{"compound": "antiperovskite Ca3NSb", "system": "-2% (111) biaxial strain", "method": "GGA-PBEsol", "volume per atom [Å3/atom]": 21.6, "experimental value": "unstrained Ca3NSb (Pm-3m): volume 22.87 Å³/atom (diffraction)"}
{"compound": "Hg2GeO4", "space_group": "Fddd", "method": "r2SCAN, averaged at 300 K", "average hole effective mass [mₑ]": 3.34}
{"compound": "beta-cesium chloride", "method": "GGA-PBEsol", "B0 [GPa]": 15, "experimental value": "CsCl (phase not stated): bulk modulus 18.2 GPa (298 K, adiabatic, from single-crystal elastic constants, ultrasonic)"}
{"compound": "LaCaLiCl6", "space_group": "No. 143", "method": "HSE06", "calculated smallest direct gap [eV]": 6.00}